Formula  Symmetry  System  Method  Remark  Result  experiment
zincblende GaP  F-43m, #216  Ga_P defect  DFT-HSE06  -  emission width at 300 K (electron capture at charge 0) 0.33 eV  -
Ba2Au4InBi3  P-4m2  -  r²SCAN+rVV10  -  colour CIELAB (L*) 78; colour CIELAB (a*) -3; colour CIELAB (b*) 5; colour CIELAB (C*) 6  -
KPrO2  R-3m, #166  -  MACE-MPA-0 (machine-learned potential)  -  volume 19 Å³ per atom  volume 17.83 Å³/atom (diffraction)
SrAgAuGa2  Imm2  -  DFT-r2SCAN  -  states at the Fermi level per eV per atom of its element (Sr 4d) 0.37; states at the Fermi level per eV per atom of its element (Ag 4d) 0.067; states at the Fermi level per eV per atom of its element (Au 5d) 0.075; states at the Fermi level per eV per atom of its element (Ga 4s) 0.048; states at the Fermi level per eV per atom of its element (Ga 4p) 0.41  -
ScZrFe10  Pmmm, #47  -  DFT-r2SCAN  -  magnetic moment 1.9 μB per atom  -
AgRbBi2S4  C2  -  DFT-HSE06  -  mean distance from the Ag site to its 6 nearest neighbours 3.226 Å  -
RbBeBr3  C2/m, #12  -  r²SCAN+rVV10  -  electron mass (at 19° from the normal to the bc plane) 0.34 m_e; electron mass (across that direction) 0.35 m_e  -
RbNdTe2  R-3m, #166  -  r²SCAN+rVV10  -  nearest neighbours (Nd–Te) 3.19 Å; nearest neighbours (Rb–Te) 3.63 Å  -
famatinite Cu3SbS4  I-42m, #121  -  DFT-r2SCAN  -  electrons per atom (filled shells, Cu 3d) 9.7; band centre from the Fermi level (filled shells, Cu 3d) -2.30 eV; electrons per atom (filled shells, Sb 5s) 1.6; band centre from the Fermi level (filled shells, Sb 5s) -10.95 eV; electrons per atom (filled shells, Sb 5p) 2.5; electrons per atom (filled shells, S 3p) 4.8  -
HfNb2Pd  P4mm, #99  -  DFT-r2SCAN  -  states at the Fermi level 0.77 per eV per atom  -
Am2Sn2O7  Fd-3m, #227  -  DFT-r2SCAN  -  sizes of spin moments (with spin-orbit coupling, Am) 5.22 μB; net spin moment (with spin-orbit coupling) 11.70 μB per formula unit  -
PtRhTe4  P2/m, #10  -  r²SCAN+rVV10  -  width of hyperbolic range 0.00 eV; mean interband ε2 from 800 to 2500 nm 27  -
TbOCl  P4/nmm  electrons  DFT-HSE06  -  highest power factor over relaxation time (with a coefficient of at least 100 microvolt per K, 300 K) 3.0 ×10¹⁰ W/(m K² s)  -
LaIr6Sn4  P-6m2  -  DFT-r2SCAN  -  reflectance (450 nm) 49 %; reflectance (550 nm) 51 %; reflectance (633 nm) 53 %; reflectance (650 nm) 53 %  -
LiMgIrO4  Imma, #74  -  DFT-r2SCAN  -  nearest neighbours (Ir–O) 1.91 Å; nearest neighbours (Li–O) 2.00 Å; nearest neighbours (Mg–O) 2.07 Å  -
W2Ru3Al3  Amm2, #38  -  DFT-PBEsol  -  bulk modulus 237 GPa  -
AlGaS2Te  Imm2  -  WC  doubtful: it includes the strain energy of another functional's geometry  energy relative to the Pmm2 order 0.014 meV/atom  -
Sc3MgIn4  I4/mmm, #139  -  DFT-r2SCAN  -  magnetic moment 0.1 μB per atom  -
BaCrSeO6  C2, #5  -  DFT-r2SCAN  -  volume 14 Å³ per atom  -
Ca4SnBiH  Cmcm  -  r²SCAN+rVV10  -  field gradient Vzz (Sn) -4.87 ×10²¹ V/m²; field gradient's asymmetry (Sn) 0.67; field gradient Vzz (Bi) 4.72 ×10²¹ V/m²; field gradient's asymmetry (Bi) 0.87; quadrupole coupling size (Bi) 48.1 MHz; highest NQR line (Bi) 7.50 MHz  -
CaCuAs  P63/mmc  -  r²SCAN shifted to the HSE06 gap  -  refractive index at long wavelengths 3.44; electronic permittivity 11.8; refractive index at 589 nm 4.65; birefringence at long wavelengths 0.372; birefringence at 589 nm 0.110; onset of direct absorption at 1 per μm 1.34 eV  -
Hg4GeS6  Cc, #9  -  r²SCAN+rVV10  -  energy above hull 18 meV/atom; cohesive energy 2.58 eV/atom; density 6.82 g/cm³; formation energy with spin-orbit coupling -0.272 eV/atom  density 6.88 g/cm³ (low-temperature monoclinic)
trigonal Se  P3121  -  r²SCAN+D3(BJ)  -  calculated widest gap near the Fermi level 1.125 eV; calculated gap between filled and empty levels 1.125 eV  band gap 1.74 eV
CsMgSbS3  P21/m, #11  -  r²SCAN+rVV10  -  hole mass (along b) 0.87 m_e; hole mass (at 18° from the normal to the bc plane) 3.6 m_e; hole mass (at 18° from c) 9.8 m_e  -
Zr3Ta2C5  R-3m, #166  -  DFT-r2SCAN  -  density 9.47 g/cm³; energy above competing phases 6 meV/atom; cohesive energy 8.02 eV/atom; states at Fermi level 0.24 per eV per atom  -
NaFeTaSe3  P21/m, #11  -  DFT-r2SCAN  -  magnetic moment 0.0 μB per atom  -
CaMgAu4  C2/m  -  DFT-r2SCAN  -  interband ε2 (3 eV) 5.3; interband ε2 (5 eV) 5.3  -
LaAl4  I4/mmm, #139  -  DFT-r2SCAN  -  resistivity at 300 K (a) 26 μΩ cm; resistivity at 300 K (c) 20 μΩ cm  -
B6P(10-11) [R-3m] on HfS3(001) [P21/m], coincidence cell 2  -  -  r²SCAN+rVV10  -  work of separation 1.67 J/m²; shortest distance across 1.86 Å; interface dipole 0.305 eV  -
Cd4ZnGaN2  P-6m2  -  DFT-HSE06  -  volume 17 Å³ per atom  -
Mn6CoRu5  Immm, #71  99Ru Mössbauer effect  DFT-r2SCAN  -  mean isomer shift against Ru metal -0.07 mm/s  -
TaMo15  Pm-3m  -  DFT-r2SCAN  metallic, and in good metals electrons carry most of the heat  bulk over shear modulus 2.18; longitudinal sound speed 6.37 km/s; transverse sound speed 3.40 km/s; mean sound speed 3.80 km/s; Debye temperature 451 K; minimum lattice thermal conductivity 1.2 W/(m K)  -